At the r²SCAN+U level, MgCdFe4O8 [F-43m] shows a mass per unit volume of 5.08 g/cm^3 and a ΔE vs. competing phases of 39 meV atom⁻¹.
At the DFT (r2SCAN) level, Mg₄Ag₄Zn₃ [I4/mmm] shows an Ag 4d orbital occupancy per atom of 9.9, a barycentre of the filled part of the Ag 4d band referenced to the Fermi energy of -5.34 eV, a Zn 3d orbital occupancy per atom of 10 and a barycentre of the filled part of the Zn 3d band referenced to the Fermi energy of -7.67 eV.
According to DFT (r2SCAN), Ag₃Sb/indium phosphide (100) has a specific interface energy γi of 0.59 J m⁻².
At the DFT (r2SCAN) level, CaLaNi₄ [F4̄3m] shows an elastic tensor component C11 of 140 GPa, an elastic tensor component C12 of 86.4 GPa and an elastic tensor component C44 of 42.1 GPa.
At the r²SCAN+rVV10 level, HfTe₄Cl₆ [P1̄] shows an electron mass 3° off the [11̄1] direction of 0.80 m0, an electron mass 16° off the [111̄] direction of 1.4 m0 and an electron mass 15° off the [011] direction of 6.6 m0.
At the DFT (r2SCAN) level, K2CdPb [Cmcm] shows a K 3p orbital occupancy per atom of 6.0, a barycentre of the filled part of the K 3p band referenced to the valence band edge Ev of -15.43 eV, a Cd 4d orbital occupancy per atom of 10, a barycentre of the filled part of the Cd 4d band referenced to the valence band edge Ev of -9.02 eV, a Pb 6s orbital occupancy per atom of 1.8 and a barycentre of the filled part of the Pb 6s band referenced to the valence band edge Ev of -8.10 eV.
At the rVV10 level, Mg₃Ge₂ZnO₆ [Pm] (in the Mg₃Sn₂ZnO₆ lattice) shows a softest optical mode frequency at q = 0 (negative if unstable) of -215.0 cm-1.
According to r²SCAN+rVV10, LiCrP₂S₇ [C2] has a dNN(P–S) of 2.01 Å, a dNN(Cr–S) of 2.39 Å and a dNN(Li–S) of 2.44 Å.
According to DFT (r2SCAN), the (211) surface of Cu3TiTe4 [P-43m] has a surface energy γ of 0.49 J m⁻².
According to DFT (PBEsol), Os substituting for Fe in FePd5Sb [P4/mmm] (1 in 4) has an energy of substitution of 1.98 eV.
At the DFT (r2SCAN) level, Ca₂MnGaS₅ [Cmc2₁] (300 K) shows a median heat-carrier MFP of 10 nm, a κ-weighted median phonon speed of 2.1 km/s and a median lifetime of the phonons responsible for heat conduction of 4.8 ps.
According to DFT (r2SCAN), cuprous aluminum tetrabromide [I4̄] has a ΔHf of -1.11 eV atom⁻¹.
According to rMS-RPBEl, MnFe2ZnN [P4/mmm] (+2% biaxial strain in the (110) plane) has an electronic density of states near the Fermi level (within about 0.2 eV) of 0.502 states/eV per atom, a spin polarization ratio near the Fermi energy of -49.15 % and a largest on-site spin moment of 3.393 Bohr magnetons.
According to r²SCAN+rVV10, RbGdSe₄ [P4/nbm] has a me* of 0.55 m0.
At the DFT (r2SCAN) level, rock-salt baria shows a volume per atom of 21.3 Å³ per atom.
According to DFT (r2SCAN), TiV₂W₅ [I4/mmm] has a bulk elastic modulus of 258 GPa.
At the r²SCAN+rVV10 level, Cs2LiScI6 [P-3m1] shows an effective mass of electrons in the (001) plane of 3.0 m0 and a conduction-band effective mass along c of 2.6 m0.
At the hybrid DFT (HSE06) level, neodymium trihydroxide [P6₃/m] (remark: 4f levels left out) shows a calculated Eg^dir of 5.46 eV.
According to DFT (r2SCAN), UTcNi₂ [P4/mmm] has an EFG Vzz (Tc) of -13.6 ×10²¹ V/m², a ηQ(Tc) of 0.00, a magnitude of e²qQ/h at the Tc site of 42.6 MHz, a highest nuclear quadrupole resonance frequency of technetium of 7.10 MHz, an EFG Vzz (Ni) of -4.95 ×10²¹ V/m² and a ηQ(Ni) of 0.24.
According to DFT (r2SCAN), Pd₃In₂Se₂ [R3̄m] has a bulk elastic modulus of 75 GPa.
According to DFT (r2SCAN), Ba₂ZnIrO₆ [Fm3̄m] (300 K) has a κph of 4.3 W/m·K, a phonon thermal conductivity of the isotopically pure crystal of 4.3 W/m·K, a κ_lat (grain size 100 nm) of 3.4 W/m·K, a lattice thermal diffusivity of 1.7 mm²/s, a constant-volume heat capacity of 2.60 MJ/(m³ K) and a heat-capacity-weighted mean anharmonic linewidth relative to frequency (%) of 2.3.
According to r²SCAN+U, SrCuRuO5 [C2/c] has a magnitude of e²qQ/h at the Cu site of 70.0 MHz, a highest nuclear quadrupole resonance frequency of copper of 35.0 MHz, an EFG Vzz (Ru) of 4.19 ×10²¹ V/m², a ηQ(Ru) of 0.95, a magnitude of e²qQ/h at the Ru site of 46.6 MHz and a highest nuclear quadrupole resonance frequency of ruthenium of 12.4 MHz.
At the DFT (r2SCAN) level, UCo₂Ge₂ [C2/m] shows a magnetic moment per atom of 0.00 μ_B/atom.
At the hybrid DFT (HSE06) level, ZnInAsTe [R3m] shows a calculated E_gap of 1.02 eV.
According to DFT (r2SCAN), the (100) facet of SrMg₂PtGe [I4mm] (d_slab = 4.4 Å) has a work function φ of 2.56 eV.
At the DFT (r2SCAN) level, LaV3O9 [P21/m] shows an average La Bader charge of 2.31 e, an average V Bader charge of 2.28 e and an average O Bader charge of -1.02 e.
According to r²SCAN+rVV10, nickel ditelluride [R3̄m] has a volume per atom of 23.7 Å³ per atom. When NiTe2 (P-3m1) is measured, the volume is 22.94 Å³/atom (diffraction).
According to PBE0, half-Heusler ErPdBi (remark: 4f levels left out) has a calculated E_gap of 0.58 eV.
At the DFT (r2SCAN) level, BaZn₂GaP [I4mm] shows an EFG Vzz (P) of 3.37 ×10²¹ V/m² and a ηQ(P) of 0.00.
According to DFT (r2SCAN), the (112) facet of D022 VNi₃ (non-spin-polarized) has a surface energy γ of 2.55 J m⁻².
According to r²SCAN+rVV10 with HSE06 band edges, Se on Br's site in K8At5Br3 [R-3m] (in the growth that favours it most) (remark: further charges may be stable) has an E_form at the VBM (q = 0) of 1.00 eV and an E_form at the VBM (q = -1) of 2.70 eV.
At the DFT (r2SCAN) level, MgRuRh₆ [P4/mmm] (remark: metallic, and in good metals electrons carry most of the heat) shows a B/G ratio of 1.76, a longitudinal elastic wave velocity (vl) of 6.14 km/s, a speed of sound (transverse waves) of 3.49 km/s, an average sound speed v_avg of 3.88 km/s, a Debye temperature of 480 K and a glass limit of κ_lat of 1.3 W/m·K.